r2SCAN + spin-orbit coupling run on BeSr2Si2O7 (P-421m) finished: r2SCAN band gap with spin-orbit coupling = 5.71 eV
optB88-vdW run on PtNi7Ge4 (P-3m1) finished: average DOS within approximately ±0.4 eV of the Fermi level = 0.532 states/eV per atom
r2SCAN run on C49 ZrSi2 finished: bare conduction-electron plasma energy E_p = 3.73 eV, minimum unscreened plasma energy over polarizations = 2.64 eV, lowest plasmon energy = 18.33 eV, percentage of solar radiation absorbed by an opaque slab = 46 %, luminous transmittance of a 10 nm thick film = 18 %, hyperbolic bandwidth = 0.00 eV
r2SCAN run on AlFe2Zr2 (Cmmm) finished: Drude plasma frequency = 3.92 eV, root-mean-square Fermi velocity = 4.35 ×10⁵ m/s, figure of merit ρ_0λ = 14.9 ×10⁻¹⁶ Ω m², lowest free-carrier plasma energy = 2.69 eV, largest principal plasma frequency = 4.75 eV, product of resistivity and electron mean free path along the most favourable axis = 10.1 ×10⁻¹⁶ Ω m²
rSCAN run on ordered Si0.5Sn0.5 (P4122), [100], [001] shear strain component = +1.8% (remark: doubtful: the gap is so narrow that the bands may be crossed or inverted) finished: calculated direct gap E_g,dir = 0.126 eV
r2SCAN run on La6AlGe2 (Immm) finished: Ge 4s orbital occupancy per atom = 1.3, E_F-referenced center of mass of the occupied Ge 4s partial DOS = -8.06 eV, Ge 4p orbital occupancy per atom = 2.8, E_F-referenced center of mass of the occupied Ge 4p partial DOS = -2.03 eV
r2SCAN run on MoNi2Pd (P4/mmm) finished: Mo 4d orbital occupancy per atom = 5.3, E_F-referenced center of mass of the occupied Mo 4d partial DOS = -3.02 eV, Ni 3d orbital occupancy per atom = 8.8, E_F-referenced center of mass of the occupied Ni 3d partial DOS = -1.83 eV, Pd 4d orbital occupancy per atom = 9.3, E_F-referenced center of mass of the occupied Pd 4d partial DOS = -3.02 eV
r2SCAN + spin-orbit coupling run on SnCdCa (P-62m), electrons as charge carriers (remark: The undoped crystal's own electrons and holes change the coefficient by 10 μV/K or more up to 10²⁰ per cm³ at 300 K, up to 10²¹ at 600 K and up to 10²¹ at 900 K, and the second set's often at heavier doping and lower temperature too. Those values hang on the overlap, and on giving electrons and holes the same relaxation time. r2SCAN can close a real gap. HSE06 gives these bands no gap) finished: maximum power factor divided by relaxation time at 300 K = 17 ×10¹⁰ W/(m K² s), maximum power factor divided by relaxation time at 600 K = 35 ×10¹⁰ W/(m K² s), maximum power factor divided by relaxation time at 900 K = 53 ×10¹⁰ W/(m K² s)
r2SCAN run on ZnNi4Sb (C2/m) finished: ε′(633 nm) = -5.7, imaginary part of the dielectric function at 633 nm = 12
HSE06+D3 run on AlSiTe3 (R-3) finished: mean atomic volume = 26.7 Å^3/atom
r2SCAN+rVV10 with HSE06 band edges run on Ti2InN(0001)/MgO(100) contact (remark: this method failed a lab check: a barrier's change between two metals on one substrate) finished: electron barrier height = 2.51 eV, hole barrier height = 4.18 eV
HSE06 run on TcRu11O47Br (P1) finished: calculated band gap = 2.88 eV
r2SCAN run on CoHf4C2 (Cmcm) finished: EFG tensor eigenvalue V_zz for Co = -8.75 ×10²¹ V/m², cobalt electric field gradient (EFG) asymmetry parameter = 0.66, magnitude of C_Q(Co) = 88.9 MHz, frequency of the uppermost Co NQR line = 18.2 MHz, EFG tensor eigenvalue V_zz for C = 0.31 ×10²¹ V/m², carbon electric field gradient (EFG) asymmetry parameter = 0.71
r2SCAN with HSE06 band edges run on CdCu2SiS4 (Pmn21), Cd vacancy (remark: further charges may be stable) finished: (2-/1-) charge transition level above the VBM = 0.40 eV, (2-/1-) charge transition level below the CBM = 1.93 eV
r2SCAN + spin-orbit coupling run on Cr3Se8 (R-3) finished: spin magnetization μ₀M = 0.41 T
r2SCAN run on Al3CuPt4La2 (P-4m2) finished: N(E_F) with SOC = 0.62 per eV per atom, atomisation energy per atom including spin-orbit effects = 5.34 eV atom⁻¹
r2SCAN run on Y2TiN2 (P63/mmc) finished: magnetic moment = 0.27 Bohr magnetons per atom
r2SCAN run on Bi2RhHf6 (P-62m) finished: bare conduction-electron plasma energy E_p = 3.43 eV, minimum unscreened plasma energy over polarizations = 1.83 eV, lowest plasmon energy = 16.80 eV, percentage of solar radiation absorbed by an opaque slab = 45 %, luminous transmittance of a 10 nm thick film = 23 %, hyperbolic bandwidth = 0.00 eV
r2SCAN+SOC run on Mo2W4C3Si3 (P3m1) finished: mean atomic volume = 12.5 Å^3/atom
r2SCAN run on Au3Mn, (100)-cut slab, ca. 8 Å thick, outermost gold exchanged for palladium finished: calculated band gap = 0.00 eV
HSE06 run on PdMnP (P31m), neutral P vacancy (3-fold site), relative to the pure elements, supercell of 27 atoms (remark: doubtful: it includes the strain energy of another functional's geometry) finished: E_f = 0.07 eV
PBEsol run on Cs2NaIrCl6 (Fm-3m), +0.8% uniaxial strain along [110] finished: softest optical mode frequency at q = 0 (negative if unstable) = 44.18 cm^-1, average high-frequency dielectric constant = 3.336, directionally averaged long-wavelength refractive index = 1.826
r2SCAN run on SnIrCo2 (P3m1) (remark: the magnetic order is undecided) finished: maximum local magnetic moment = 2.12 μ_B, magnetization = 0.75 T, magnitude of the spin polarization at the Fermi level = 49 %, magnetic energy difference ΔE = E_other − E_FM (lowest-energy other order) = 0.0 meV per magnetic atom
optB88-vdW run on Cd2ZnC3N6 (C2/m), +1% isotropic strain within the (010) plane finished: mean atomic volume = 12.8 Å^3/atom
r2SCAN+rVV10 run on CoAl(110) deposited on ζ-Fe2N-structured Mo2C(101) finished: interfacial work of separation = 3.67 J/m2, W_adh (upper limit 2 × metal surface energy) = 3.67 J/m2, contact angle = 68.2 °, film–substrate separation = 1.81 Å
r2SCAN+rVV10 run on rock-salt LaP (Fm-3m) finished: mean atomic volume = 27.7 Å^3/atom [observed: volume = 27.18 Å³/atom (diffraction)]
r2SCAN+rVV10 run on TiS (P-6m2) finished: density = 4.51 g cm⁻³, signed distance to the hull of all other phases (positive above) = -149 meV atom⁻¹, cohesion energy = 5.69 eV atom⁻¹, Fermi-level density of states = 0.14 per eV per atom [observed: TiS (hexagonal, P63/mmc): density = 4.46 g/cm³ (theoretical density)]
r2SCAN run on GaV5B2 (I4/mcm) finished: PDOS(E_F) of vanadium 3d orbitals per eV per atom of V = 0.69, PDOS(E_F) of gallium 4s orbitals per eV per atom of Ga = 0.008, PDOS(E_F) of gallium 4p orbitals per eV per atom of Ga = 0.056, PDOS(E_F) of boron 2p orbitals per eV per atom of B = 0.056
PBEsol run on In2BiCsBr6 (R3) finished: softest optical mode frequency at q = 0 (negative if unstable) = 24.42 cm^-1, average high-frequency dielectric constant = 4.628, directionally averaged long-wavelength refractive index = 2.151
r2SCAN with HSE06 band edges run on frankdicksonite (BaF2), interstitial Cu finished: (1+/2+) charge transition level above the VBM = 3.04 eV, (1+/2+) charge transition level below the CBM = 5.73 eV, (0/1+) charge transition level above the VBM = 6.10 eV, (0/1+) charge transition level below the CBM = 2.67 eV, (1-/0) charge transition level above the VBM = 6.53 eV, (1-/0) charge transition level below the CBM = 2.24 eV
r2SCAN run on LiCuPa2S5 (Cmc21) finished: magnetic moment = 0.00 Bohr magnetons per atom
a learned potential run on melt-quenched amorphous SiO2–La2O3–Y2O3 (86.4 mol% SiO2, 8.5 mol% La2O3, 5.1 mol% Y2O3) finished: density = 3.096 g cm⁻³, atom density = 66.930 atoms/nm³, mean cation co-ordination number = 4.604